DFT results

TiAl3 (Pmmm); PET-OMAD-S (machine-learned potential); lowest q = 0 optical phonon frequency ν_opt (minus sign if imaginary) 132.8 cm⁻¹; orientation-averaged linear thermal expansion coefficient α_L(300 K) 12.68 10⁻⁶/K; Grüneisen γ(300 K) 1.537; isobaric heat capacity at 300 K 91.28 J/(mol K); entropy (298.15 K) 99.64 J/(mol K) [measured: TiAl3 (I4/mmm): linear thermal expansion coefficient = 13.5 10⁻⁶/K; TiAl3 (I4/mmm): heat capacity = 98.38 J/(mol K) (298 K), standard entropy = 92.4 J/(mol K) (powder, 298.15 K, adiabatic calorimetry)]
Ba2GaTaO6 (P4/mmm); PET-OMAD-S (machine-learned potential); lowest q = 0 optical phonon frequency ν_opt (minus sign if imaginary) 89.85 cm⁻¹; orientation-averaged linear thermal expansion coefficient α_L(300 K) 10.35 10⁻⁶/K; Grüneisen γ(300 K) 1.775; isobaric heat capacity at 300 K 211.1 J/(mol K); entropy (298.15 K) 240.5 J/(mol K)
SrAl2S4 (I422); r2SCAN; lowest q = 0 optical phonon frequency ν_opt (minus sign if imaginary) 63.02 cm⁻¹; orientation-averaged linear thermal expansion coefficient α_L(300 K) 14.09 10⁻⁶/K; linear thermal expansivity normal to the c-axis at 300 K 18.22 10⁻⁶/K; linear thermal expansion coefficient parallel to the c axis at 300 K 5.822 10⁻⁶/K; Grüneisen γ(300 K) 1.067; isobaric heat capacity at 300 K 152.81 J/(mol K)
CrB-type YSi (Cmcm); PBEsol; lowest q = 0 optical phonon frequency ν_opt (minus sign if imaginary) 151.1 cm⁻¹; orientation-averaged linear thermal expansion coefficient α_L(300 K) 8.803 10⁻⁶/K; Grüneisen γ(300 K) 1.389; isobaric heat capacity at 300 K 46.66 J/(mol K); entropy (298.15 K) 55.96 J/(mol K)
B33 ZrNi (Cmcm); PBEsol; lowest q = 0 optical phonon frequency ν_opt (minus sign if imaginary) 119.6 cm⁻¹; orientation-averaged linear thermal expansion coefficient α_L(300 K) 8.277 10⁻⁶/K; Grüneisen γ(300 K) 1.492; isobaric heat capacity at 300 K 49.06 J/(mol K); entropy (298.15 K) 69.18 J/(mol K)
InB4P4Sb (I-4); r2SCAN; lowest q = 0 optical phonon frequency ν_opt (minus sign if imaginary) 139.0 cm⁻¹; orientation-averaged linear thermal expansion coefficient α_L(300 K) 4.060 10⁻⁶/K; Grüneisen γ(300 K) 0.788; isobaric heat capacity at 300 K 177.4 J/(mol K); entropy (298.15 K) 161.8 J/(mol K)
GaAlAsN (P3m1); PBEsol; lowest q = 0 optical phonon frequency ν_opt (minus sign if imaginary) 83.53 cm⁻¹; orientation-averaged linear thermal expansion coefficient α_L(300 K) 7.720 10⁻⁶/K; linear thermal expansivity normal to the c-axis at 300 K 9.925 10⁻⁶/K; linear thermal expansion coefficient parallel to the c axis at 300 K 3.311 10⁻⁶/K; Grüneisen γ(300 K) 1.034; isobaric heat capacity at 300 K 84.88 J/(mol K)
TaPt (Pmma); PBEsol; lowest q = 0 optical phonon frequency ν_opt (minus sign if imaginary) 68.17 cm⁻¹; orientation-averaged linear thermal expansion coefficient α_L(300 K) 7.388 10⁻⁶/K; Grüneisen γ(300 K) 2.344; isobaric heat capacity at 300 K 50.00 J/(mol K); entropy (298.15 K) 76.86 J/(mol K)
CaRhAl4Si2 (P4/mmm); r2SCAN; lowest q = 0 optical phonon frequency ν_opt (minus sign if imaginary) 105.1 cm⁻¹; orientation-averaged linear thermal expansion coefficient α_L(300 K) 10.49 10⁻⁶/K; Grüneisen γ(300 K) 1.495; isobaric heat capacity at 300 K 180.00 J/(mol K); entropy (298.15 K) 198.16 J/(mol K)
Sc3Y2N5 (Immm); r2SCAN; lowest q = 0 optical phonon frequency ν_opt (minus sign if imaginary) 135.8 cm⁻¹; orientation-averaged linear thermal expansion coefficient α_L(300 K) 8.560 10⁻⁶/K; Grüneisen γ(300 K) 1.908; isobaric heat capacity at 300 K 200.8 J/(mol K); entropy (298.15 K) 182.8 J/(mol K)
HfTaN2 (P-3m1); PBEsol; lowest q = 0 optical phonon frequency ν_opt (minus sign if imaginary) 124.3 cm⁻¹; orientation-averaged linear thermal expansion coefficient α_L(300 K) 6.476 10⁻⁶/K; linear thermal expansivity normal to the c-axis at 300 K 9.317 10⁻⁶/K; linear thermal expansion coefficient parallel to the c axis at 300 K 0.795 10⁻⁶/K; Grüneisen γ(300 K) 1.958; isobaric heat capacity at 300 K 81.88 J/(mol K)
Cs2Te5 (C2/m); r2SCAN; lowest q = 0 optical phonon frequency ν_opt (minus sign if imaginary) 32.44 cm⁻¹; isobaric heat capacity at 300 K 179.20 J/(mol K); entropy (298.15 K) 383.53 J/(mol K)